Simulation summary

When GdTi4C2O4 (P2/m, No. 10) (element: O) is calculated with r2SCAN, with a core hole, the average O 1s core-electron binding energy (CEBE) in the core-hole approach is 530.63 eV and the range of O 1s core-level binding energies across sites is 0.55 eV.
We ran r²SCAN on bismuth molybdenum oxide (Bi2Mo3O12) (Pbcn, No. 60) (without spin polarization) and found that its cell volume per atom is 21.8 Å3/atom. As measured, Bi2Mo3O12 (P21/c) has a volume of 14.13 Å³/atom (296 K, diffraction).
When potassium thallium lanthanum fluoride (K2TlLaF8) (P2/m, No. 10) is calculated with r2SCAN shifted to the HSE06 gap, the long-wavelength index of refraction is 1.54, the ion-clamped dielectric constant is 2.39, the real refractive index (589 nm) is 1.56, the double refraction at long wavelengths is 0.026, the birefringence (λ = 589 nm) is 0.029 and the V-number is 48.
When sodium lead nickel fluoride (Na2PbNiF6) (C2/m, No. 12) is calculated with r2SCAN+U, the distance to the convex hull is 79 meV atom⁻¹, the density is 4.94 g/cm³ and the DFT+SOC formation energy is -2.554 eV/atom.
We ran r²SCAN on TiCrRu5Ir intermetallic (Amm2, No. 38) (under 16 GPa pressure) and found that its lowest q = 0 optical phonon frequency ν_opt (minus sign if imaginary) is 111.5 1/cm.
We ran r2SCAN+rVV10 on tetragonal MoO2 (100) deposited on orthorhombic LiC (101) and found that its d_min (film–substrate) is 1.99 Å and its interfacial dipole energy is 0.41 eV.
When cubic TiN (100) deposited on orthorhombic TiP2S6 (110) is calculated with r2SCAN+rVV10 (remark: this method failed a lab check: work of separation), the work of separation is 0.81 J m-2.
When LuMnPO (Pmc2_1, No. 26) is calculated with r²SCAN, the average manganese spin moment with its induced spin polarisation included is 5 Bohr magnetons.
When a copper interstitial defect in amorphous Hf18.18Si18.18N18.18O45.45 (at.%) is calculated with HSE (remark: this method failed its lab check in oxides; a learned potential made the glass), the σ of ε(+2/+1) − E_VBM over sites is 0.54 eV, the σ of ε(+1/0) − E_VBM over sites is 0.52 eV, the σ of ε(0/-1) − E_VBM over sites is 0.46 eV and the σ of ε(+1/-1) − E_VBM over sites is 0.46 eV.
We ran r2SCAN+rVV10 on cubic YZn (111) deposited on orthorhombic SrCaSi (100) (remark: this method failed a lab check: work of separation) and found that its work of separation is 1.59 J m-2.
We ran r²SCAN on a (10-11)-oriented surface of U2Ir3Zn intermetallic (P6_3/mmc, No. 194) and found that its electron work function is 3.11 eV.
When Al2GeSe (I-42d) is calculated with SevenNet-0 (machine-learned potential), the elastic tensor component C44 is 20.33 GPa, the Voigt-Reuss-Hill Poisson ratio ν_VRH is 0.340, the longitudinal acoustic velocity (polycrystalline average) is 4.455 km s⁻¹, the transverse elastic wave velocity in the polycrystal is 2.192 km s⁻¹ and the θ_D^el is 254.8 K.
When a neutral rhodium antisite on the germanium site in rhodium gallium germanide (Rh2Ga2Ge) (P-3m1, No. 164) (30-atom supercell) is calculated with PBEsol+DMFT, the maximum dynamically screened moment of a d shell in the paramagnetic state is 0.152 Bohr magnetons and the largest instantaneous d-electron local moment is 1.246 Bohr magnetons.
When lanthanum cobalt nitride (La4CoN) (C2/m, No. 12) is calculated with r2SCAN+rVV10, the heat of formation is -0.47 eV/atom.
We ran HSE on Sr2MgAsP (Cmc2_1, No. 36) and found that its calculated electronic band gap is 1.96 eV.
When CdHg2S2Se (C2, No. 5) is calculated with r²SCAN (remark: without LO-TO splitting), the maximum zone-center phonon frequency (no LO-TO splitting) is 340 1/cm.
We ran HSE06 + SOC on thallium tin oxide (Tl2SnO3) (Pnma, No. 62) and found that its Seebeck coefficient along a at zero doping and T = 900 K is -465 μV K⁻¹, its undoped thermopower at 900 K with ∇T along b is -177 μV K⁻¹ and its Seebeck coefficient S_c of the undoped material at 900 K is -615 μV K⁻¹.
When electrons in BeBr2 (Ibam) is calculated with r2SCAN + SOC, the 300 K Seebeck coefficient when doped to 1e+18 carriers per cubic centimeter is -418 μV K⁻¹, the 300 K Seebeck coefficient when doped to 1e+19 carriers per cubic centimeter is -227 μV K⁻¹, the 300 K Seebeck coefficient when doped to 1e+20 carriers per cubic centimeter is -87 μV K⁻¹ and the 300 K Seebeck coefficient when doped to 1e+21 carriers per cubic centimeter is -48 μV K⁻¹.
We ran r²SCAN on palladium bismuth phosphide (Pd8BiP2) (C2/m, No. 12) and found that its unscreened free-carrier plasma energy ħω_p is 3.99 eV, its lowest principal unscreened plasma frequency is 3.32 eV, its lowest bulk plasmon energy is 16.82 eV, its quasi-static Q_LSPR (−ε_1/ε_2) at 633 nm is 0.15, its solar-weighted absorptance of an optically thick sample is 41 % and its visible transmittance T_vis at a film thickness of 10 nm is 29 %.
When ordered GeSe0.5Te0.5 (Pmn2_1, No. 31) (+2.4% biaxial strain parallel to (010), zero out-of-plane strain) is calculated with HSE, the calculated minimum direct band gap is 1.168 eV.
When a vertical PtSeS/SnS heterostructure of monolayers is calculated with r2SCAN+rVV10 with HSE06 band edges, the CBO (PtSeS relative to SnS) is -1.135 eV.
We ran r²SCAN on the (010) surface of BiInTa2O8 (P-1) and found that its E_surf is 0.89 J m-2.
We ran r²SCAN on AmSbO4 (P2_1/c, No. 14) and found that its heat of formation is -2.35 eV/atom.
When NaLiCa4Sb2O2 (P-4m2, No. 115) is calculated with HSE, the calculated minimum vertical gap between the valence and conduction bands is 1.81 eV.